* zirconium titanate (ZrTiO<sub>4</sub>) (P-42<sub>1</sub>m, tetragonal), ε_[001] = -1%, uniaxial: evGW0@r2SCAN computed band-gap energy 4.36 eV; vs expt.: unstrained ZrTiO4 (alloy, Pbcn): band gap 3.65 eV (diffuse reflectance at room temperature)
* P-3m1 SrMg2As2(0001) on F-43m GaAs(110): r2SCAN+rVV10 work of interfacial separation 0.714 J/m², d<sub>min</sub> (film–substrate) 2.52 Å, interfacial dipole energy -1.23 eV
* ZnCr2O4 (Fd-3m), (100) surface: RPBE hydrogen adsorption energy calculated with the RPBE functional -0.43 eV, chlorine adsorption energy calculated with the RPBE functional -1.50 eV, ΔE_H* − ΔE_Cl* (RPBE) 1.07 eV
* V<sub>2</sub>Ca<sub>2</sub>BaO<sub>8</sub> (R-3, rhombohedral), T = 300 K: r²SCAN phonon frequency at 50% of cumulative κ<sub>lat</sub> (grain size 100 nm) 94 1/cm, phonon frequency at 90% of cumulative κ<sub>lat</sub> (grain size 100 nm) 406 1/cm
* Ca<sub>5</sub>Au<sub>2</sub>/CdTe (001) interface: r²SCAN interface energy E<sub>int</sub> -2.12 J/m²
* NbTaSi2C4 (P3m1), -2.4% uniaxial strain along [11-20]: GGA-PBEsol wavenumber of the lowest-lying optical phonon at the Brillouin zone centre (negative if imaginary) 70.28 1/cm
* cubic Hf3N4 (I-43d): r2SCANh net spin moment 0.00 Bohr magnetons per atom
* Zn<sub>5</sub>Pd<sub>3</sub> (Cmmm, orthorhombic): r²SCAN Re(ε) at 633 nm -9.6, absorptive part ε<sub>2</sub> of the complex permittivity for 633 nm light 9.9
* promethium oxide (Pm<sub>2</sub>O<sub>3</sub>) (Ia-3, cubic): r²SCAN (remark: without LO-TO splitting) top zone-centre optical mode 557 1/cm
* Cu2Sb (P4/nmm): PBEsol + spin-orbit coupling plasma frequency along the a axis 6.8 eV, ω<sub>p</sub> (E ∥ c) 5.7 eV
* Y(ClO4)3 (P63/m): r²SCAN B<sub>0</sub> 35 GPa
* Eu(BH4)2 (Pbcn): r²SCAN elastic shear modulus 10.3 GPa, tensile modulus 26.8 GPa, Poisson ratio (ν) 0.30, volumetric mass density 2.87 g/cm³, hydrostatic bulk modulus 22.0 GPa, A^U 0.37
* In<sub>2</sub>RaH<sub>6</sub> (R3m, rhombohedral): N12 orientationally averaged electronic relative permittivity ε<sub>r</sub>,∞ 3.814, directionally averaged long-wavelength refractive index 1.953, signed birefringence (n<sub>ε</sub> − n<sub>ω</sub>) -0.114
* CsPHSe<sub>3</sub> (C2/m, monoclinic): r2SCAN+rVV10 cell volume per atom 27.2 Å³ per atom
* Ga<sub>2</sub>Ag<sub>2</sub>Te<sub>3</sub>S (C2, monoclinic): HSE06+D3 computed band-gap energy 1.55 eV
* amorphous Hf68Lu32 oxynitride with 50% N: r2SCAN+rVV10 (remark: a learned potential made the glass) minimum thermal conductivity at room temperature (Cahill-Pohl model) 0.82 W m-1 K-1, Cahill-Pohl minimum thermal conductivity at high temperature 0.90 W m-1 K-1, longitudinal wave velocity 4.50 km s⁻¹, shear wave velocity 2.38 km s⁻¹
* calcium orthovanadate (Ca<sub>3</sub>V<sub>2</sub>O<sub>8</sub>) (C2/c, monoclinic), element: H: the filling of voids (r2SCAN) number of H atoms inserted per formula unit 2
* Ti<sub>5</sub>As<sub>2</sub>S (Pbam, orthorhombic): r²SCAN principal component of the electric field gradient at the arsenic site -5.43 ×10²¹ V/m², (V<sub>xx</sub> − V<sub>yy</sub>)/V<sub>zz</sub> at the As site 0.77, abs(C<sub>Q</sub>) for As 40.9 MHz, position of the highest-frequency peak in the arsenic NQR spectrum 22.4 MHz, principal component of the electric field gradient at the sulfur site -2.15 ×10²¹ V/m², (V<sub>xx</sub> − V<sub>yy</sub>)/V<sub>zz</sub> at the S site 0.36
* HfZnO<sub>3</sub> (R3c, rhombohedral): SevenNet-l3i5 (machine-learned potential) cell volume per atom 11.9 Å³ per atom
* Mo<sub>2</sub>W (P-1, triclinic): HSE DOS near E<sub>F</sub> (about ±0.2 eV) 0.387 states/eV per atom
* TiCoGe2 (P4/nmm), neutral Ti vacancy, 32-atom cell, from the pure elements: HSE (remark: doubtful: it includes the strain energy of another functional's geometry) defect formation energy 2.96 eV
* xenotime erbium phosphate, interstitial H (H<sub>i</sub>): HSE (remark: further charges may be stable; 4f levels left out) (+/-) CTL above the VBM 4.99 eV, (+/-) CTL below the CBM 3.10 eV
* Mo<sub>3</sub>Si<sub>4</sub> (I4/mmm, tetragonal): r²SCAN a-axis lattice constant 3.184 Å, c-axis lattice parameter 18.88 Å
* Ni<sub>6</sub>Ge<sub>2</sub>Si (P-62m, hexagonal), biaxially strained by -2% in the (0001) plane: PET-OMat-S (machine-learned potential) strain energy -0.180 meV/atom, average in-plane stress (tensile positive) 0.060 GPa
* Pt<sub>2</sub>Y<sub>5</sub>Sb (I4/mcm, tetragonal): r²SCAN density of electronic states at ε<sub>F</sub> 0.73 per eV per atom
* MgAg (110) (Pm-3m)/ZnSe (110) (F-43m) junction: r2SCAN+rVV10 d<sub>min</sub> (film–substrate) 2.55 Å, interfacial dipole energy -0.39 eV
* Mn<sub>4</sub>OF<sub>6</sub> (P4<sub>2</sub>/nmc, tetragonal): r2SCAN+U average partial charge on manganese by Bader partitioning 1.62 e, average partial charge on oxygen by Bader partitioning -1.42 e, average partial charge on fluorine by Bader partitioning -0.84 e
* ZnIrFeTi (F-43m, cubic): RPA@PBEsol (remark: doubtful: it includes the strain energy of another functional's geometry) formation enthalpy -0.43 eV per atom
* C<sub>14</sub>H<sub>14</sub>CdN<sub>4</sub>S<sub>2</sub> (P2<sub>1</sub>/c, monoclinic): r2SCAN+rVV10 1s-projected electron count per H site in the occupied bands 0.6, occupied H 1s band centre relative to the VBM -6.16 eV, 3p-projected electron count per S site in the occupied bands 4.4, occupied S 3p band centre relative to the VBM -2.42 eV
* AgSrSF (P4/nmm, tetragonal), Li substituting for Sr (Li<sub>Sr</sub>), optimal growth conditions for forming the defect: r2SCAN with HSE06 band edges (remark: The perfect crystal gains by a distortion that a defect or a carrier set off in another calculation, so it is probably unstable at 0 K, and these numbers are for the undistorted form) formation energy ΔE<sub>f</sub> with the Fermi level at the center of the bandgap 0.54 eV
* BeGeN<sub>2</sub> (112) surface (P-4m2, tetragonal): r2SCAN+rVV10 surface energy per unit area 2.55 J/m²
* NbRuCo2 (P4/mmm), +3% shear strain between [001] and [110]: GGA-PBEsol wavenumber of the lowest-lying optical phonon at the Brillouin zone centre (negative if imaginary) 160.2 1/cm